First-principles data

compound & space group & system & functional & remark & highest-frequency Γ mode without LO–TO splitting [cm-1] & experiment \\
\hline
Co3Fe2Ni3 & Pmmm & - & PET-OMat-S (machine-learned potential) & without LO-TO splitting & 276 & - \\
NaNbS2 & P63/mmc & - & DFT-PBEsol & without LO-TO splitting & 419 & - \\
GeK4Se4 & P-43n & - & r²SCAN+rVV10 & without LO-TO splitting & 290 & - \\
AcO4Ta & P2_1/c & - & DFT-r2SCAN & without LO-TO splitting & 867 & - \\
2H-CuO2Y & - & - & PET-OMAD-S (machine-learned potential) & without LO-TO splitting & 727 & - \\
ordered Cd0.5Zn0.5Se0.5Te0.5 & R3m & [1-100] axis strained uniaxially by +1.5% & DFT (LDA) & without LO-TO splitting & 217 & - \\
F6Rb3Tl & I4/mmm & - & DFT-r2SCAN & without LO-TO splitting & 494 & - \\
BiGaGeSe4 & I-4m2 & - & PET-OMAD-S (machine-learned potential) & without LO-TO splitting & 171 & - \\
ordered In0.25Al0.75As & R3m & - & PET-OMAD-S (machine-learned potential) & without LO-TO splitting & 367 & - \\
fluorite-type CoSi2 & Fm-3m & +0.75% uniaxial strain along [001] & DFT-r2SCAN & without LO-TO splitting & 347 & - \\
rock-salt ScSe & Fm-3m & - & DFT-PBEsol & without LO-TO splitting & 246 & - \\
SrCuSF & Cmme & - & DFT-r2SCAN & without LO-TO splitting & 391 & - \\
ordered RuGe0.5Si0.5 & P4/mmm & - & PET-OMat-S (machine-learned potential) & without LO-TO splitting & 399 & - \\
HfMoN2 & P-6m2 & - & DFT-r2SCAN & without LO-TO splitting & 488 & - \\
NaPb3 & Pm-3m & - & DFT-r2SCAN & without LO-TO splitting & 139 & - \\
2H-SiC & P63mc & - & DFT-PBE & without LO-TO splitting & 816 & SiC (3-layer polytype, F-43m): highest zone-centre phonon 795 cm⁻¹ (Raman) \\